According to lab measurements, CdS (P63mc, Z = 2, X-ray diffraction) has a unit-cell volume of 99.68 Å³.
In the laboratory, TiCu (γ, B11, P4/nmm, Z = 2) shows a unit-cell volume of 57.14 Å³.
In the laboratory, FeC3SO3 (P-1, 32 atoms per cell, 180 K, diffraction) shows a unit-cell volume of 547.9 Å³.
In the laboratory, RbCuF3 (I4/mcm, Z = 4, cell quoted from ICSD entry 69656) shows a unit-cell volume of 287 Å³.
According to lab measurements, Na2MgC2O6 (R-3, hexagonal axes, 33 atoms per cell, diffraction) has a unit-cell volume of 347.9 Å³.
In the laboratory, Mg2Si (Fm-3m, 12 atoms per cell) shows a unit-cell volume of 254.6 Å³.
According to lab measurements, SiC (4H, P63mc, Z = 4, 300 K, X-ray diffraction) has a unit-cell volume of 82.22 Å³.
According to lab measurements, K3Sb2Au3 (R-3m, hexagonal axes, 24 atoms per cell, diffraction) has a unit-cell volume of 715.9 Å³.
According to lab measurements, CaGe (Cmcm, 8 atoms per cell, single crystal, 200 K, single-crystal X-ray diffraction) has a unit-cell volume of 197.9 Å³.
According to lab measurements, CsGe (cubic, P-43n, 64 atoms per cell) has a unit-cell volume of 2554 Å³.
In the laboratory, K2PdF6 (trigonal, P-3m1, 9 atoms per cell) shows a unit-cell volume of 132.1 Å³.
According to lab measurements, KBrF4 (I4/mcm, 24 atoms per cell, powder neutron diffraction) has a unit-cell volume of 422.6 Å³.
In the laboratory, CaMg2Bi2 (P-3m1, 5 atoms per cell, 173 K, diffraction) shows a unit-cell volume of 147.8 Å³.
According to lab measurements, HgBa2Ca3Cu4O10 (P4/mmm, Z = 1) has a unit-cell volume of 280.6 Å³.
In the laboratory, Dy2CoGa8 (Ho2CoGa8 type, P4/mmm, Z = 1) shows a unit-cell volume of 195.9 Å³.
According to lab measurements, TbAl2 (Fd-3m, Z = 8) has a unit-cell volume of 487.4 Å³.
In the laboratory, NiSe (γ, millerite type, R3m, 18 atoms per cell, hexagonal axes, X-ray powder diffraction) shows a unit-cell volume of 289.1 Å³.
According to lab measurements, PbTiO3 (cubic perovskite, Pm-3m, 5 atoms per cell, 808 K) has a unit-cell volume of 62.1 Å³.
According to lab measurements, C13H7ClNO2 (P-1, Z = 2, 296 K, diffraction) has a unit-cell volume of 536.8 Å³.
In the laboratory, ThSi2 (tetragonal, I41/amd, Z = 4) shows a unit-cell volume of 245.7 Å³.
In the laboratory, BN (P63/mmc, 4 atoms per cell) shows a unit-cell volume of 36.16 Å³.
In the laboratory, ZrSi3Pd3 (Cmcm, 28 atoms per cell, 295 K, diffraction) shows a unit-cell volume of 417.4 Å³.
In the laboratory, Dy4InNi2Ge4 (C2/m, Z = 2, 293 K, diffraction) shows a unit-cell volume of 433.2 Å³.
According to lab measurements, C9H9NO4 (P-1, 46 atoms per cell, 294 K, diffraction) has a unit-cell volume of 452 Å³.